Computed values

Formula & Space group & System & Method & Remark & Result & experimental value \\
\hline
löllingite-type RuAs2 & - & - & HSE06 & - & atomic volume 16.5 Å3/atom & volume 16.61 Å³/atom (diffraction) \\
Y2MgCo2 & No. 71 & - & r2SCAN & metallic, and in good metals electrons carry most of the heat & ratio of bulk modulus to shear modulus 2.18; longitudinal acoustic velocity 4.43 km s⁻¹; shear-wave speed cs 2.37 km s⁻¹; average sound velocity 2.64 km s⁻¹; Debye temperature θD 289 K; κL,min 0.69 W/m-K & - \\
NiGe & No. 129 & (110)-plane biaxial strain: -4.5%, cell clamped out of plane & rVV10 & - & D(E) averaged from about 0.2 eV below to about 0.2 eV above EF 0.334 states/eV per atom; average Fermi velocity 5.519 10⁵ m/s; strain energy 67.89 meV/atom; mean in-plane stress (negative in compression) -20.25 GPa & - \\
vertical WS2/MoSSe heterostructure of monolayers & - & - & r2SCAN+rVV10 & - & Eb 17.8 meV Å⁻²; separation between the two sheets 3.50 Å; interfacial dipole 0.0284 eV & - \\
Hf2Co2Al & No. 71 & - & r2SCAN with spin–orbit coupling & - & orbital moment μL of Co for spins parallel to the a axis 0.025 Bohr magnetons & - \\
K2SiCl6 & No. 225 & - & r2SCAN+rVV10 & - & calculated smallest direct gap 3.41 eV & - \\
Ag2CdGeSe3Te & No. 8 & +1% [100] uniaxial strain & HSE12s & - & calculated direct gap Eg,dir 0.788 eV & - \\
A15 Fe & - & (001) plane strained biaxially by +2.4% & MACE-MPA-0 (machine-learned potential) & - & atomic volume 12.1 Å3/atom & unstrained Fe (Im-3m): volume 11.84 Å³/atom (diffraction) \\
ordered W0.5Mo0.5 & No. 227 & - & the bands' velocities (r2SCAN, with PBEsol's spin-orbit correction) & - & Drude plasma frequency from r2SCAN, SOC-corrected where applicable 6.88 eV & - \\
Ba4GdMn3O12 & No. 166 & - & r2SCAN+U & - & EFG Vzz (Gd) -0.41 ×10²¹ V/m²; gadolinium electric field gradient (EFG) asymmetry parameter 0.00; Gd NQCC (absolute value) 12.6 MHz; max. NQR freq. (Gd) 6.29 MHz & - \\
FeCo4Zn5 & No. 123 & - & SevenNet-l3i5 (machine-learned potential) & doubtful: it relaxed to a cell whose proportions differ from the given one's by over 8% & atomic volume 12.3 Å3/atom & - \\
Pt2InSn & No. 59 & - & r2SCAN & - & elastic stiffness constant C44 63.8 GPa; elastic stiffness constant C55 17.7 GPa; elastic stiffness constant C66 64.3 GPa & - \\
Tl2Ni2O5 & No. 123 & - & r2SCAN+U & - & magnetic moment 0.00 μB per atom & - \\
Mg6NiMnO8 & No. 123 & T/K = 600 & r2SCAN+U & - & lattice thermal conductivity along the a axis within a single 100 nm grain 8.0 W/m-K; intragranular κ_lat along the b axis (grain size 100 nm) 8.0 W/m-K; κL along c in a single 100 nm grain 5.1 W/m-K & - \\
CeAgGe & No. 186 & - & r2SCAN & - & mh (∥ ab) 0.75 mₑ; hole effective mass along [001] 1.2 mₑ & - \\
CsCl (110)/BaO (100) & - & - & r2SCAN+rVV10 with HSE06 band edges & - & hole barrier from CsCl into BaO -2.52 eV; electron barrier from BaO into CsCl 0.843 eV & - \\